DFT results

crystal; symmetry; system; theory; result; lab value
orthorhombic Si₂P₂O; Cmc2₁, No. 36; -; DFT (PBEsol); "lowest zone-center optical phonon frequency (negative if imaginary) 95.27 1/cm; ⟨ε∞⟩ 7.970; isotropic average of the lattice thermal conductivity tensor at 300 K 23.83 W/m-K; average κL at 300 K (isotopically pure) 23.99 W/m-K; static refractive index n(0) averaged over directions 2.823"; -
tetragonal ErNi₂Si₂; P4/nmm, No. 129; -; DFT (r2SCAN); volume per atom 14.4 Å^3/atom; ErNi2Si2 (I4/mmm): volume = 14.84 Å³/atom (295 K, diffraction)
NbSe2; R-3m; sheet, 3 layers; DFT (LDA); energy of cleavage 0.25 J m-2; -
marcasite-type RuAs₂; Pnnm, No. 58; -0.75% (100) biaxial strain; DFT (PBEsol); computed smallest direct gap 0.805 eV; -